DFT results

With a learned potential, harmonic, on a structure that the potential relaxed and DFT didn't, we obtain for Ta5SnAs4 (space group I4_1) (element: Sn) an ω_upper/ω_lower of the lowest phonon gap (MLIP, 1 if none) of 1.09, an E_ZP (ML potential) of 32.5 meV/atom, a harmonic lattice entropy at 298 K from ML force field phonons of 321 J/(mol K), a Sn phonon band center (MLIP) of 182 cm^-1 and a single-axis rms vibrational amplitude of tin at 298 K with a machine learning interatomic potential of 0.062 Å.
With DFT-PBEsol, we obtain for rock-salt LiCl (space group Fm-3m) an isotropically averaged linear thermal expansion coefficient (TEC) at 300 K of 40.92 ×10⁻⁶ K⁻¹, a Grüneisen parameter at 300 K of 1.853, a molar heat capacity at constant pressure and 300 K of 48.98 J/(mol K) and a S_298.15 of 57.48 J/(mol K). As measured, it has a linear thermal expansion coefficient of 43.8 10⁻⁶/K (300 K), a Grüneisen parameter of 1.54 (expansion), a heat capacity of 12 cal/(mol K) (298 K) and a standard entropy of 59.3 J/(mol K) (powder, 298.15 K, low-temperature calorimetry).
With a learned potential, harmonic, at constant volume, on a structure that the potential relaxed and DFT didn't, we obtain for TiSnTe (space group P4/nmm) a harmonic phonon heat capacity at 298 K calculated with a machine-learned potential of 71.4 J/(mol K).
Calculations on CaCu2Si2 (space group I4/mmm) with DFT-PBEsol yield a lowest zone-center optical phonon frequency (negative if imaginary) of 107.2 cm^-1, an isotropically averaged linear thermal expansion coefficient (TEC) at 300 K of 12.85 ×10⁻⁶ K⁻¹, a Grüneisen parameter at 300 K of 1.633, a molar heat capacity at constant pressure and 300 K of 116.05 J/(mol K) and a S_298.15 of 142.00 J/(mol K).
With DFT-PBE, we obtain for B2 CoAl (space group Pm-3m) (P = 12 GPa) an isotropically averaged linear thermal expansion coefficient (TEC) at 300 K of 7.432 ×10⁻⁶ K⁻¹, a Grüneisen parameter at 300 K of 1.588, a molar heat capacity at constant pressure and 300 K of 42.92 J/(mol K) and a S_298.15 of 39.68 J/(mol K). As measured, CoAl (cubic, Pm-3m) at ambient pressure has a standard entropy of 54.4 J/(mol K) (298 K).
Calculations on La2IO6Cl (space group P2_12_12) (element: I) with r2SCAN, harmonic, at constant volume yield a harmonic vibrational heat capacity at 298 K calculated with r2SCAN of 197 J/(mol K).
Calculations on SnSiO4 (space group I-4) with PET-OMAD-S (machine-learned potential) yield a lowest zone-center optical phonon frequency (negative if imaginary) of 131.8 cm^-1, an isotropically averaged linear thermal expansion coefficient (TEC) at 300 K of 6.465 ×10⁻⁶ K⁻¹, a Grüneisen parameter at 300 K of 0.237, a molar heat capacity at constant pressure and 300 K of 103.02 J/(mol K) and a S_298.15 of 119.10 J/(mol K).
With DFT-PBEsol, we obtain for B1 NbC an isotropically averaged linear thermal expansion coefficient (TEC) at 300 K of 5.350 ×10⁻⁶ K⁻¹, a Grüneisen parameter at 300 K of 1.855, a molar heat capacity at constant pressure and 300 K of 37.24 J/(mol K) and a S_298.15 of 33.96 J/(mol K). Experiment gives NbC (Fm-3m) a linear thermal expansion coefficient of 6.65 10⁻⁶/K (293 to 1373 K), a heat capacity of 36.8 J/(mol K) (B1) and a standard entropy of 8.9 cal/(mol K) (298 K).
Calculations on Zr3Ta2Ir3S (space group P63/mcm) with a learned potential, quasi-harmonic to first order, at constant pressure, on a structure that the potential relaxed and DFT didn't yield a constant-pressure heat capacity at 300 K from a machine-learning potential of 214.2 J/(mol K).
With DFT-PBEsol, we obtain for NbP (space group I41md) (at 3 GPa) a lowest zone-center optical phonon frequency (negative if imaginary) of 190.9 cm^-1, an isotropically averaged linear thermal expansion coefficient (TEC) at 300 K of 4.848 ×10⁻⁶ K⁻¹, a Grüneisen parameter at 300 K of 1.359, a molar heat capacity at constant pressure and 300 K of 42.44 J/(mol K) and a S_298.15 of 40.88 J/(mol K).
Calculations on Rh2CuSi (space group Fm-3m) with r2SCAN, harmonic, at constant volume yield a harmonic vibrational heat capacity at 298 K calculated with r2SCAN of 91.6 J/(mol K).
With DFT-PBEsol, we obtain for cubic SrCl2 an isotropically averaged linear thermal expansion coefficient (TEC) at 300 K of 22.65 ×10⁻⁶ K⁻¹, a Grüneisen parameter at 300 K of 1.798, a molar heat capacity at constant pressure and 300 K of 74.64 J/(mol K) and a S_298.15 of 113.70 J/(mol K). Experimentally, it has a linear thermal expansion coefficient of 24.2 10⁻⁶/K (300 K, cast, smoothed values, fused quartz push-rod dilatometry), a heat capacity of 75.6 J/(mol K) (298.15 K, evaluated compilation) and a standard entropy of 28 cal/(mol K) (298 K).
With PET-OMAD-S (machine-learned potential), we obtain for CaCd2P2 (space group P-3m1) a lowest zone-center optical phonon frequency (negative if imaginary) of 74.79 cm^-1, an isotropically averaged linear thermal expansion coefficient (TEC) at 300 K of 13.04 ×10⁻⁶ K⁻¹, a linear thermal expansion coefficient perpendicular to the c axis at 300 K of 17.30 ×10⁻⁶ K⁻¹, a linear expansion coefficient α_∥c at 300 K of 4.514 ×10⁻⁶ K⁻¹, a Grüneisen parameter at 300 K of 1.320 and a molar heat capacity at constant pressure and 300 K of 118.80 J/(mol K).
Calculations on Th3Ti2N6 (space group I4/mmm) with r2SCAN, harmonic, at constant volume yield a harmonic vibrational heat capacity at 298 K calculated with r2SCAN of 221 J/(mol K).
With DFT-PBEsol, we obtain for B2 MgAg (space group Pm-3m) an isotropically averaged linear thermal expansion coefficient (TEC) at 300 K of 20.64 ×10⁻⁶ K⁻¹, a Grüneisen parameter at 300 K of 2.019, a molar heat capacity at constant pressure and 300 K of 49.44 J/(mol K) and a S_298.15 of 75.76 J/(mol K). In experiments on MgAg (Pm-3m), the linear thermal expansion coefficient is 21 10⁻⁶/K (293 K) and the heat capacity is 50.2 J/(mol K) (298 K).
Calculations on Ni7CuP16 (space group P-1) with r2SCAN, quasi-harmonic to first order, at constant pressure, with the electrons' part, if any yield a C_p(300 K) from r2SCAN of 504 J/(mol K).
Calculations on rhombohedral Sb (P = 2 GPa) with PET-OMAD-S (machine-learned potential) yield a lowest zone-center optical phonon frequency (negative if imaginary) of 82.19 cm^-1, an isotropically averaged linear thermal expansion coefficient (TEC) at 300 K of 7.220 ×10⁻⁶ K⁻¹, a Grüneisen parameter at 300 K of 0.807, a molar heat capacity at constant pressure and 300 K of 24.49 J/(mol K) and a S_298.15 of 43.73 J/(mol K). Experiment gives Sb (R-3m) at ambient pressure a linear thermal expansion coefficient of 10.9 10⁻⁶/K (293 K, selected literature value), a Grüneisen parameter of 1 (single crystal, 283 K, from measured thermal expansion), a heat capacity of 25 J/(mol K) (mean value from 0 C) and a standard entropy of 45.7 J/(mol K) (298.15 K, evaluated compilation).
With DFT-PBEsol, we obtain for fluorite CaF2 (P = 8 GPa) a lowest zone-center optical phonon frequency (negative if imaginary) of 304.2 cm^-1, an isotropically averaged linear thermal expansion coefficient (TEC) at 300 K of 12.21 ×10⁻⁶ K⁻¹, a Grüneisen parameter at 300 K of 1.564, a molar heat capacity at constant pressure and 300 K of 64.47 J/(mol K) and a S_298.15 of 61.29 J/(mol K). Experimentally, CaF2 (Fm-3m) at ambient pressure has a linear thermal expansion coefficient of 19 10⁻⁶/K (293 K). Experimentally, CaF2 (fluorite, Fm-3m) at ambient pressure has a Grüneisen parameter of 1.833 (298 K, pulse ultrasonic), a heat capacity of 66.9 J/(mol K) (single crystal, 296.5 K) and a standard entropy of 68.87 J/(mol K) (298.15 K).
Calculations on NiH (space group R-3m) (element: H) with PET-OMat, harmonic (on a structure that the potential relaxed and DFT didn't) yield an ω_upper/ω_lower of the lowest phonon gap (MLIP, 1 if none) of 3.03, an E_ZP (ML potential) of 123.5 meV/atom, a harmonic lattice entropy at 298 K from ML force field phonons of 38.0 J/(mol K), a harmonic phonon heat capacity at 298 K calculated with a machine-learned potential of 27.0 J/(mol K), a H phonon band center (MLIP) of 1173 cm^-1 and a single-axis rms vibrational amplitude of hydrogen at 298 K with a machine learning interatomic potential of 0.154 Å.
With DFT-PBEsol, we obtain for Al2PAs (space group I-42d) a lowest zone-center optical phonon frequency (negative if imaginary) of 105.4 cm^-1, a mean high-frequency relative permittivity of 8.927, an isotropically averaged linear thermal expansion coefficient (TEC) at 300 K of 2.966 ×10⁻⁶ K⁻¹, a Grüneisen parameter at 300 K of 0.431, a molar heat capacity at constant pressure and 300 K of 85.60 J/(mol K) and a S_298.15 of 98.52 J/(mol K).
With DFT-PBEsol, we obtain for InAlPSb (space group P3m1) a lowest zone-center optical phonon frequency (negative if imaginary) of 44.07 cm^-1, an isotropically averaged linear thermal expansion coefficient (TEC) at 300 K of 3.167 ×10⁻⁶ K⁻¹, a Grüneisen parameter at 300 K of 0.373, a molar heat capacity at constant pressure and 300 K of 92.32 J/(mol K) and a S_298.15 of 135.64 J/(mol K).
Calculations on NaAlSi (space group P4/nmm) with DFT-PBEsol yield a lowest zone-center optical phonon frequency (negative if imaginary) of 107.8 cm^-1, an isotropically averaged linear thermal expansion coefficient (TEC) at 300 K of 19.33 ×10⁻⁶ K⁻¹, a linear thermal expansion coefficient perpendicular to the c axis at 300 K of 16.90 ×10⁻⁶ K⁻¹, a linear expansion coefficient α_∥c at 300 K of 24.21 ×10⁻⁶ K⁻¹, a Grüneisen parameter at 300 K of 1.319 and a molar heat capacity at constant pressure and 300 K of 69.84 J/(mol K).
Calculations on antifluorite Mg2Sn (space group Fm-3m) with DFT-PBEsol yield a lowest zone-center optical phonon frequency (negative if imaginary) of 190.8 cm^-1, an isotropically averaged linear thermal expansion coefficient (TEC) at 300 K of 16.08 ×10⁻⁶ K⁻¹, a Grüneisen parameter at 300 K of 1.381, a molar heat capacity at constant pressure and 300 K of 72.33 J/(mol K) and a S_298.15 of 103.05 J/(mol K). In experiments on it, the linear thermal expansion coefficient is 16 10⁻⁶/K (300 K), the Grüneisen parameter is 1.27 (high-temperature value, thermal expansion), the heat capacity is 72.5 J/(mol K) (300 K) and the standard entropy is 24.25 cal/(mol K) (298 K).
Calculations on Ti5ON4 (space group R-3m) with r2SCAN, harmonic, at constant volume yield a harmonic vibrational heat capacity at 298 K calculated with r2SCAN of 189 J/(mol K).